Calculated properties

1. orthorhombic Sr2HgNpS5 [Cmc2_1]: r2SCAN+rVV10 saturation magnetic polarisation J_s 0.16 T
2. rhombohedral Ta2V2C3 [R3m]: DFT (PBEsol) cell volume per atom 10.9 Å^3/atom
3. tetragonal Ca2La2Sb2N [I4/mmm]: r2SCAN+rVV10 Im ε_inter at ħω = 0.5 eV 8.1, Im ε_inter at ħω = 0.75 eV 5.1, Im ε_inter at ħω = 1 eV 2.2, Im ε_inter at ħω = 1.25 eV 1.5, Im ε_inter at ħω = 1.5 eV 2.8, Im ε_inter at ħω = 2 eV 4.8
4. tetragonal Sr2CuGa3Sn4 [P-4m2]: r2SCAN meta-GGA D_calc 6.07 g/cc
5. Ag2HgO4 [I41/a], Zn substituting for Ag, 1 in 8: HSE06 hybrid DFT lattice constant a 5.974 Å, c 9.935 Å, mean dopant-site bond length (CN = 4) 1.931 Å, change in cell volume per atom -1.098 %
6. NbGe2(0001)/MoC(11-20) interface: r2SCAN+rVV10 work of separation W_sep 3.64 J/m2, shortest interfacial contact distance 2.28 Å, ΔΦ (NbGe2 relative to MoC) 0.16 eV
7. trigonal LaSnSbO6 [P312]: r2SCAN meta-GGA conduction-band Fröhlich electron–phonon coupling constant 2.17, conduction-band polaron binding energy 128 meV, polaron effective mass m*_p (electron) 0.71 m_e, average LO phonon energy 57 meV
8. orthorhombic Bi2O2Se [Immm]: DFT (PBEsol) average electron effective mass 0.30 m_e [observed: Bi2O2Se (tetragonal anti-ThCr2Si2 type, I4/mmm): electron mass = 0.17 m_e (single crystal, in the basal plane, Shubnikov-de Haas)]
9. tetragonal Ni2CuAl4 [I4/mmm]: DFT (PBEsol) (remark: without LO-TO splitting) highest phonon wavenumber at q = 0 (without LO–TO splitting) 314 1/cm
10. trigonal KAgTeCl6 [P312]: r2SCAN+rVV10 electric field gradient V_zz at K -0.108 ×10²¹ V/m², asymmetry parameter η of the K EFG tensor 0.01, absolute value of eQV_zz/h at the potassium nucleus 0.157 MHz, K NQR frequency ν_NQR (highest line) 0.079 MHz, electric field gradient V_zz at Ag 1.48 ×10²¹ V/m², asymmetry parameter η of the Ag EFG tensor 0.00
11. amorphous Si75Zr25 oxynitride with 14% N: r2SCAN+rVV10 (remark: a learned potential made the glass) harmonic heat capacity at 500 K 0.788 J g⁻¹ K⁻¹, harmonic heat capacity at 600 K 0.835 J g⁻¹ K⁻¹
12. LaGaSe2 [Pm], at 600 K: r2SCAN+rVV10 50% thermal conductivity accumulation frequency 50 1/cm, 90% thermal conductivity accumulation frequency 112 1/cm
13. orthorhombic Sr5Al2Sb6 [Pnma]: r2SCAN+rVV10 shifted to the HSE06 gap theoretical energy difference ΔE (absorption onset minus band gap) 0.29 eV, direct absorption edge (α = 10 μm⁻¹) 1.91 eV, direct absorption coefficient at 589 nm 17 per μm, ideal PCE at 0.5 μm absorber thickness (direct transitions only) 24.2 %
14. rhombohedral La2Pd6SnB [R-3m]: r2SCAN meta-GGA absolute value of eQV_zz/h at the boron nucleus 0.079 MHz, B NQR frequency ν_NQR (highest line) 0.040 MHz
15. 4H-BaMnO3(10-10) surface: r2SCAN+U valence band maximum below the vacuum level 4.25 eV
16. hexagonal SrRh6Si3As [P-6m2]: r2SCAN meta-GGA real part of the dielectric constant at a wavelength of 633 nm 5.3, imaginary relative permittivity (2nk) at 633 nm 24
17. Ta5MnFe4 [P4/mmm]: r2SCAN meta-GGA unscreened free-electron (Drude) plasma energy 4.43 eV, minimum Drude plasma frequency over polarization directions 3.79 eV, energy of the lowest-lying plasmon 21.13 eV, opaque-surface solar absorptance α_sol 43 %, daylight transmittance of a 10 nm film 16 %, bandwidth of hyperbolic dispersion 0.00 eV
18. Sr2GeSb2 [P21/c]: r2SCAN meta-GGA r²SCAN bandgap excluding SOC 0.49 eV
19. orthorhombic Zr3Rh2PdAlIn2 [Amm2], (001) in-plane biaxial strain of -2%: DFT (PBEsol) (remark: doubtful) strain energy 9.565 meV atom⁻¹
20. Na2Fe2Ru2O9 [P-3c1]: r2SCAN meta-GGA magnetization M 0.00 Bohr magnetons per atom
21. monoclinic C9H6BrNO [P2_1/c]: r2SCAN+rVV10 energy above the convex hull 389 meV atom⁻¹, atomization energy per atom 5.13 eV/atom, D_calc 1.91 g/cc
22. ZrTaN [P4/nmm]: anisotropic Eliashberg theory in PBEsol T_c obtained by solving the anisotropic Eliashberg equations 2.7 K
23. amorphous Sb57Se43: r2SCAN+rVV10 (remark: a learned potential made the glass) harmonic heat capacity at 500 K 0.239 J g⁻¹ K⁻¹, harmonic heat capacity at 600 K 0.239 J g⁻¹ K⁻¹
24. trigonal TlCdPuBr6 [P-31c]: r2SCAN+U saturation magnetic polarisation J_s 0.17 T
25. Ir4ZnGa3 [R-3m]: optB86b-vdW DOS near E_F (about ±0.2 eV) 0.168 states/eV per atom
26. monoclinic Y4BiTeSe2 [P2/m]: r2SCAN+rVV10 L* 60, CIE 1976 a* coordinate 7, b* value 0.00, CIE 1976 a,b chroma 7
27. tetragonal Nb5CrRu4 [P4/mmm]: r2SCAN meta-GGA partial DOS of Nb 4d states at E_F per eV and Nb atom 0.52, partial DOS of Cr 3d states at E_F per eV and Cr atom 0.32, partial DOS of Ru 4d states at E_F per eV and Ru atom 0.45
28. Ca2MoO4 [Pbca]: r2SCAN+U m_h* along b 2.3 m_e, hole effective mass along the a axis 2.4 m_e
29. hexagonal Ba2PdCuSb2 [P-6m2]: r2SCAN+rVV10 partial DOS of Ba 5d states at E_F per eV and Ba atom 0.13, partial DOS of Pd 4d states at E_F per eV and Pd atom 0.22, partial DOS of Cu 3d states at E_F per eV and Cu atom 0.12, partial DOS of Sb 5s states at E_F per eV and Sb atom 0.011, partial DOS of Sb 5p states at E_F per eV and Sb atom 0.37
30. NaCuUS4 [P21/m]: r2SCAN meta-GGA Fermi-level DOS including spin-orbit effects 0.22 per eV per atom
31. Cs2CeTe3O12 [R-3m]: r2SCAN meta-GGA mean Cs Bader volume 37.1 Å^3, mean Ce Bader volume 15.7 Å^3, mean Te Bader volume 8.5 Å^3, mean O Bader volume 15.0 Å^3
32. monoclinic BaSr2Pb3SeS5 [Cm]: HSE06 hybrid DFT formation energy per atom -1.43 eV/atom